DFT results

Within r2SCAN, tetragonal Mn3Co5Al2 (space group I4/m) is found to have a volume of 11.3 Å3/atom.

Within r2SCAN+rVV10, tetragonal YbCrSb (space group P4/nmm) is found to have a volume of 23.3 Å3/atom.

trigonal Li2Cu5S5 (space group P3m1) was studied in r2SCAN, where its volume equals 15.7 Å3/atom.

Within WC, antifluorite dimagnesium silicide ([001] axis strained uniaxially by +1.5%) is found to have a volume of 21.8 Å3/atom. Experiment gives unstrained Mg2Si (Fm-3m) a volume of 21.34 Å³/atom (diffraction).

trigonal Ca4Bi2Te3Cl2 (space group P-3m1) was studied in optB86b-vdW, where its volume equals 32.4 Å3/atom.

cubic LaPt3 (space group Pm-3m) was studied in r2SCAN+rVV10, where its volume equals 18.4 Å3/atom. Measurements on it find a volume of 16.91 Å³/atom (diffraction).

Within r2SCAN+rVV10, PdAsP (space group Cc) is found to have a volume of 18.1 Å3/atom.

hexagonal ordered Zr0.5Ti0.5As (space group P6_3mc) was studied in r2SCAN, where its volume equals 18.9 Å3/atom.